{"compound": "ordered Mg0.25Zn0.75O", "space_group": "Pmn21", "measured": "Mg0.25Zn0.75O (alloy, P63mc): band gap 3.83 eV (film, optical absorption)", "method": "HSE06 hybrid DFT", "calculated smallest direct gap [eV]": 3.21}